Europium has an ionization potential of 547 kJ/mol. Gadolinium's ionization potential is 593 kJ/mol. In the gas phase, terbium has an ionization potential of 566 kJ/mol as a free atom. The element dysprosium has an ionization potential of 573 kJ/mol. Holmium's ionization potential is 581 kJ/mol. What is the ionization potential of erbium? It is 589 kJ/mol. The ionization potential of thulium is 597 kJ/mol. The ionization potential of the ytterbium atom is 603 kJ/mol. Lutetium's ionization potential is 524 kJ/mol. Hafnium's ionization potential is 659 kJ/mol.